Cr2 Ni2 Se5 (C2/m) by r²SCAN+rVV10 → density 6.28 g/cm^3, decomposition energy ΔEd (compound minus competing phases) 7 meV per atom, cohesive energy (E_coh) 4.04 eV per atom
F1 H1 K1 (C2/m) by DFT-r2SCAN → calculated smallest direct gap 7.003 eV
α-CaZn2(PO4)2, holes in the valence band by r²SCAN + spin-orbit coupling (remark: The holes are so heavy that they may hop rather than move in bands, which the calculation assumes) → Seebeck coefficient at 600 K and a carrier concentration of 1e+18 cm⁻³ 761 μV/K, Seebeck coefficient at 600 K and a carrier concentration of 1e+19 cm⁻³ 563 μV/K, Seebeck coefficient at 600 K and a carrier concentration of 1e+20 cm⁻³ 364 μV/K, Seebeck coefficient at 600 K and a carrier concentration of 1e+21 cm⁻³ 163 μV/K
Al1 Li1 Pd1 Zr1 (F-43m) by WC → cell volume per atom 15.8 Å³/atom
Ce2PH4 (R-3m) by DFT-r2SCAN → cell volume per atom 13.4 Å³/atom
Ni1 O6 Sr1 Te1 (P312) by r²SCAN+U → density 5.17 g/cm^3, decomposition energy ΔEd (compound minus competing phases) 5 meV per atom
Pd3 S2 Sn2 (I213), neutral Sn_S, 28-atom supercell by PBEsol+DMFT → largest lasting magnetic moment of any d shell in the paramagnetic regime 0.029 μ_B, largest instantaneous d-electron local moment 0.794 μ_B
In1 S1 Se1 Y1 (P-6m2) by r²SCAN + spin-orbit coupling (remark: The undoped crystal's own electrons and holes change the coefficient by 10 μV/K or more up to 10¹⁸ per cm³ at 900 K, and the second set's often at heavier doping and lower temperature too. Those values hang on the gap, and on giving electrons and holes the same relaxation time. r2SCAN usually makes a gap too narrow. HSE06 gives these bands a gap of 1.16 eV) → intrinsic thermopower at 600 K with a scattering rate proportional to the density of states 724 μV/K, intrinsic thermopower at 900 K with a scattering rate proportional to the density of states 514 μV/K
Hf1 Mg2 Sc5 (I4/mmm) by DFT-r2SCAN → unscreened Drude plasma frequency ħω_p 2.61 eV, minimum unscreened plasma energy over polarizations 1.87 eV, lowest plasmon frequency 13.07 eV, localized surface plasmon resonance quality factor −ε1/ε2 at 633 nm 0.14, total solar absorptance of an opaque surface 40 %, daylight transmittance of a 10 nm film 27 %
Ruddlesden-Popper SrLa2Al2O7, V_Sr by r²SCAN with HSE06 band edges → full width at half maximum of the emission band at room temperature for electron capture at charge -1 0.73 eV
Al3 Ga1 O6 (P-1) by DFT-HSE06 → calculated bandgap 5.77 eV; vs observed: Al3 Ga1 O6 (alloy, R-3c): band gap 7.88 eV (film, XPS energy-loss onset)
Cd2 O8 Pb3 (C2/m), in the unit cell of Cd2Sn3O8 by DFT-HSE06 → calculated smallest direct gap 1.863 eV
CsV2AsO8 (P-3) by DFT-r2SCAN → Vzz at the Cs nucleus 3.68 ×10²¹ V/m², η of the EFG at Cs 0.00, magnitude of CQ(Cs) 0.306 MHz, highest-frequency Cs NQR line 0.065 MHz, Vzz at the V nucleus -1.65 ×10²¹ V/m², η of the EFG at V 0.00
Co2 Fe1 Ti1 (P4/mmm) by r²SCAN + spin-orbit coupling → μ_orb of Co (spins ∥ c) 0.050 μ_B, orbital moment μL of Co for spins parallel to the a axis 0.051 μ_B
Au1 Fe1 O2 (R-3m), temperature: 300 by Boltzmann equation in PET-OMat, on a structure that the potential relaxed and DFT didn't → mean relative phonon linewidth at room temperature (BTE, machine-learning potential) 1.39 %, relative weight of the Wigner coherence term in κ_lat at room temperature (BTE with an ML interatomic potential) 0.51 %, four-phonon scattering fraction for heat-carrying phonons at room temperature (BTE, MLIP) 15.9 %, MLIP-BTE mean free path Λ50 at 50% thermal conductivity accumulation at room temperature 96.2 nm
aragonite CaCO3, Na_Ca by r²SCAN with HSE06 band edges (remark: further charges may be stable) → unpaired-spin count for q = 0 1, unpaired-spin count for q = -1 0.00
3C-SiC (F-43m), diffusion of the Ge_Si-V_Si complex, q=-1, unpaired electrons: 3 by DFT-HSE06 (remark: If the spin changes on the way, to 1 unpaired electrons, the barrier in r2SCAN could be as low as 3.52 eV; If the spin changes on the way, to 1 unpaired electrons, the barrier in HSE06 could be as low as 3.47 eV) → barrier to long-range migration in three dimensions 3.71 eV, highest TS energy among impurity hops 3.46 eV
Rh2Si/Si(001) by r²SCAN with HSE06 band edges → n-type SBH 0.620 eV, p-type SBH 0.499 eV
S1 Se4 Sr5 (I4/mmm) by r²SCAN+rVV10 → elastic shear modulus 31.8 GPa, elastic modulus 78.1 GPa, Poisson's coefficient ν 0.23, density 4.38 g/cm^3, bulk modulus of elasticity 48.0 GPa, universal anisotropy index A^U 0.67
Po1 Se2 Y2 (Immm) by DFT-HSE06 → calculated smallest direct gap 2.33 eV, calculated SOC-corrected band gap 1.52 eV, calculated spin-orbit-corrected direct band-gap energy 2.07 eV
Ag1 Ca3 Mg5 (P-62m) by DFT-r2SCAN → DOS at EF 0.71 per eV per atom
Ca1 La2 Y4 (R-3m) by DFT-r2SCAN → free-carrier plasma frequency 2.08 eV, rms electron group velocity at EF 2.70 ×10⁵ m/s, interconnect figure of merit ρλ 33.8 ×10⁻¹⁶ Ω m², smallest intraband plasma frequency 0.47 eV, highest plasma frequency ωp in any direction 2.53 eV, product of resistivity and electron mean free path along the most favourable axis 23.0 ×10⁻¹⁶ Ω m²
film of D0a TaNi3(010) on cubic HfO2(111) by r²SCAN+rVV10 (remark: this method failed a lab check: work of separation) → ideal work of separation (W_sep) 2.11 J m⁻²
FrLiMgTeSe (C2221) by DFT-r2SCAN → density 4.768 g/cm^3, ⟨dNN⟩ 2.909 Å, lattice parameter a 6.437 Å, cell parameter along the b axis 15.56 Å, lattice parameter c 6.410 Å, mean Mg-site bond distance (CN = 8) 2.961 Å